DFT results

PBE+D3(BJ) predicts that the (100) facet of CuSn4AuBi4 (C2) (film thickness 13.2 Å) has an E_vac − E_F of 4.1 eV.

LDA gives the (111) facet of fluorite-type CoSi2 (film thickness 12.3 Å) an E_vac − E_F of 5.2 eV. Measurements on CoSi2 (Fm-3m) find a work function of 4.4 eV (approximate mid-value of reported values).

revPBE predicts that the (11-20) surface of WP (P-6m2) (9.6 Å film) has an E_vac − E_F of 4.4 eV.

r²SCAN predicts that the (211) facet of Th2Au (I4/mcm) has an E_vac − E_F of 3.5 eV.

PBE gives a (010)-oriented film of Ta2O5 (approx. thickness 13 Å, Se instead of the outermost O) an E_vac − E_F of 4.3 eV.

PBEsol gives the (001) facet of rock-salt TiC (Fm-3m) (film thickness 8.6 Å) an E_vac − E_F of 4.5 eV. Experimentally, it has a work function of 3.8 eV ((001) face, experiment quoted from Oshima et al.).

r2SCAN+rVV10 predicts that the (01-11) surface of ZrCu2P2 (P-3m1) has an E_vac − E_F of 4.3 eV.

PBE+D3(BJ) gives a freestanding sheet of TaMoSe4 (C2/m) (1 ML) an E_vac − E_F of 5.4 eV.

r²SCAN predicts that the (100) facet of rock-salt LaS has an E_vac − E_F of 2.1 eV. Measurements on LaS (phase not stated) find a work function of 4.15 eV (1700 K, thermionic emission).

r2SCAN+rVV10 gives the (0001) surface of CsC6 (R-3m) an E_vac − E_F of 2.2 eV.

PBEsol predicts that the (11-20) surface of ScInAlN3 (P3m1) (4.7 Å film) has an E_vac − E_F of 4.4 eV.

PBEsol gives the (331) surface of TiAu2Cd (Fm-3m) an E_vac − E_F of 4.5 eV.

PBE gives the (10-10) surface of dhcp Al (P63/mmc) (4.9 Å film) an E_vac − E_F of 4.2 eV. As measured, Al (Fm-3m) has a work function of 4.28 eV (clean metal electrode).

optB88-vdW predicts that the (110) facet of IrRhAl2 (P4/mmm) (film thickness 4.2 Å) has an E_vac − E_F of 5.2 eV.

r²SCAN gives the (001) facet of Ra2ScRh3 (Immm) an E_vac − E_F of 1.9 eV.

PBEsol+SOC predicts that the (110) facet of MoGeSi (I4mm) (film thickness 7.0 Å) has an E_vac − E_F of 4.3 eV.

r²SCAN predicts that the (001) surface of BaMnSi (P4/nmm) has an E_vac − E_F of 1.9 eV.

r²SCAN predicts that the (0001) facet of CsBa2PtAg4 (R-3m) has an E_vac − E_F of 1.1 eV.

r²SCAN gives the (102) facet of Ag3Sb (Pmmn) an E_vac − E_F of 4.2 eV.

r²SCAN gives the (100) facet of MgPtAu (Pnma) an E_vac − E_F of 4.3 eV.

r2SCAN+rVV10 gives the (100) facet of WGe2 (I4/mmm) (film thickness 8.3 Å) an E_vac − E_F of 4.9 eV.

r²SCAN gives the (001) facet of Mo2N (I4_1/amd) an E_vac − E_F of 3.7 eV. In experiments on Mo2N (phase not stated), the work function is 5.33 eV.

r²SCAN predicts that the (101) surface of PrNiGe (Pnma) (no spin) has an E_vac − E_F of 2.5 eV.

PBE gives the (110) facet of YScAg2 (Fm-3m) an E_vac − E_F of 3.4 eV.